Crystal & Symmetry & Functional & V/N [A^3/atom] & measured \\
\hline
Li$_{16}$Mn$_6$SeO$_{23}$ & Cm & r2SCAN+U & 9.0 & - \\
Rb$_3$NiO$_2$(O$_2$)$_2$ & P$\bar{1}$ & r2SCAN+U & 20.0 & - \\
Mn$_5$VN$_4$ & Cmmm & r2SCAN & 10.6 & - \\
KO3Br & R3m & PBEsol & 16.6 & volume 16.95 Å³/atom (diffraction) \\